First-principles data

Formula & Symmetry & Case & Method & Remark & Result & measured \\
\hline
MnRh₂Ga & Fm3̄m & -1.5% uniaxial strain along [001] & r2SCAN meta-GGA & - & lowest optical-branch frequency at the BZ center (negative for an imaginary mode) 187.3 cm⁻¹ & - \\
K₂ScF₅ & P4/mmm & - & HSE06 hybrid DFT & - & lowest optical-branch frequency at the BZ center (negative for an imaginary mode) -64.74 cm⁻¹ & - \\
K2MgPbTe4 & I-42m & - & DFT (PBEsol) & - & lowest optical-branch frequency at the BZ center (negative for an imaginary mode) 29.42 cm⁻¹ & - \\
Ti₂SnN & R3̄m & on the lattice of Ti2GeN & PET-OMAD-S (machine-learned potential) & - & lowest optical-branch frequency at the BZ center (negative for an imaginary mode) 118.0 cm⁻¹ & - \\
NaAg₄Br₅ & I4/mmm & +0.8% biaxial strain in the (001) plane & MACE-MPA-0 (machine-learned potential) & - & lowest optical-branch frequency at the BZ center (negative for an imaginary mode) 19.74 cm⁻¹ & - \\
La₂Ag₂SiZn & P3m1 & - & PET-OMat-S (machine-learned potential) & - & lowest optical-branch frequency at the BZ center (negative for an imaginary mode) 21.43 cm⁻¹ & - \\
Mg₆Pd₂Cu & P3̄m1 & - & DFT (PBEsol) & - & lowest optical-branch frequency at the BZ center (negative for an imaginary mode) 45.56 cm⁻¹ & - \\
WFeCoSi & F4̄3m & - & PET-OMat-S (machine-learned potential) & - & lowest optical-branch frequency at the BZ center (negative for an imaginary mode) 164.8 cm⁻¹ & - \\
Sr2MoO5 & C2 & at 6 GPa & DFT (PBEsol) & - & lowest optical-branch frequency at the BZ center (negative for an imaginary mode) 124.7 cm⁻¹ & - \\
TlMgInI₂Br₄ & C2 & - & r2SCAN meta-GGA & - & lowest optical-branch frequency at the BZ center (negative for an imaginary mode) 29.07 cm⁻¹; average high-frequency dielectric constant 3.885; long-wavelength refractive index n_∞ averaged over polarisation directions 1.971 & - \\
Sn7Se5Te2 & R-3m & - & SevenNet-0 (machine-learned potential) & - & lowest optical-branch frequency at the BZ center (negative for an imaginary mode) -48.80 cm⁻¹ & - \\
TaFePtPd & I4̄m2 & +1% biaxial strain in the (001) plane & EAM (force field) & doubtful: it relaxed to a cell whose proportions differ from the given one's by over 8% & lowest optical-branch frequency at the BZ center (negative for an imaginary mode) 128.0 cm⁻¹ & - \\
ordered Zr₂In₀.₅Al₀.₅ & P6̄m2 & - & r2SCAN meta-GGA & - & lowest optical-branch frequency at the BZ center (negative for an imaginary mode) 82.06 cm⁻¹ & - \\
GaAl₂N₃ & Imm2 & - & DFT (PBEsol) & - & lowest optical-branch frequency at the BZ center (negative for an imaginary mode) 211.1 cm⁻¹; average high-frequency dielectric constant 4.986; long-wavelength refractive index n_∞ averaged over polarisation directions 2.233 & GaAl2N3 (alloy, P63mc): refractive index = 2.174 (film, in the basal plane, prism coupling at 632.8 nm) \\
Bi₂O₂Te & I4/mmm & +1.6% biaxial strain in the (110) plane & r2SCAN meta-GGA & - & lowest optical-branch frequency at the BZ center (negative for an imaginary mode) -31.54 cm⁻¹ & - \\
Ni₂PbGa₂ & P6₃/mmc & - & DFT (PBEsol) & - & lowest optical-branch frequency at the BZ center (negative for an imaginary mode) 58.51 cm⁻¹ & - \\